crystal & symmetry & case & method & atomic volume [Å³/atom] & lab value \\
\hline
germanium dioxide (GeO2) & F222, no. 22 & - & PBE & 26 & GeO2 (P42/mnm): volume = 9.26 Å³/atom (diffraction) \\
tetragonal lanthanum oxychloride & P4/nmm, no. 129 & - & r2SCAN & 20 & volume = 19.47 Å³/atom (293 K, diffraction) \\
Sr2GdAlO5 & Ima2, no. 46 & - & r2SCAN & 14 & - \\
W2RuAl5 & P4/mmm, no. 123 & - & PBEsol & 15 & - \\
WC-type niobium nitride & P-6m2, no. 187 & - & PBE & 11 & volume = 10.44 Å³/atom (diffraction) \\
Ti2TaRu3 & P4/mmm, no. 123 & - & PET-OMat-S (machine-learned potential) & 15 & - \\
KAuO & I4/mmm & - & r2SCAN+rVV10 & 21 & - \\
Ti2AlN MAX phase & - & -2% isotropic strain within the (0001) plane & PBEsol & 13 & - \\
Sc2Co & I4/mcm, no. 140 & - & PBE & 19 & volume = 19.04 Å³/atom (diffraction) \\
CaCdZn & Ima2 & +1.5% biaxial strain in the (001) plane & PBE & 25 & - \\
rhombohedral calcium uranate & - & - & r2SCAN & 13 & - \\
KVBr2F2 & P4/mmm, no. 123 & - & r2SCAN+U+rVV10 & 22 & - \\
CaNi2Zn3 & P6/mmm & - & r2SCAN & 15 & - \\
B2 MgAg & Pm-3m, no. 221 & +3% isotropic strain within the (001) plane & PET-MAD-S 1.6 (machine-learned potential) & 18 & unstrained MgAg (Pm-3m): volume = 17.64 Å³/atom (diffraction) \\
GeSi11 & P-4m2, no. 115 & +1.2% isotropic strain within the (001) plane & revPBE & 21 & - \\
copper niobium selenide (Cu3NbSe4) & P-42m, no. 111 & - & vdW-DF-cx & 21 & - \\